[PBEsol+DMFT at 600 K, paramagnetic] orthorhombic CaVO3, double counting: following, bands: pbesol, kelvin: 600: band gap of the paramagnetic state from DMFT = 0.0 eV, effective mass enhancement from dynamical mean-field theory = 1.72, linear specific-heat coefficient γ (DMFT, per f.u.) = 9.7 mJ/(mol K²), largest screened local moment along one axis from paramagnetic DMFT = 0.45 μB, largest DMFT instantaneous local moment m_inst along the spin quantisation axis = 1.57 μB [experiment: CaVO3 (Pnma): Sommerfeld coefficient = 9.25 mJ/(mol K²) (below 20 K, by heat-pulse calorimetry, on a polycrystal)]
[r2SCAN] ordered Ba0.5Sr0.5Sn2 in P2/m: E_above_hull = 6 meV per atom, cohesive energy = 3.46 eV per atom, electronic density of states at the Fermi level N(E_F) = 0.06 per eV per atom, bare Sommerfeld coefficient = 0.42 mJ/(mol K²), crystallographic density D_x = 5.61 g cm⁻³, formation enthalpy with spin-orbit coupling = -0.646 eV per atom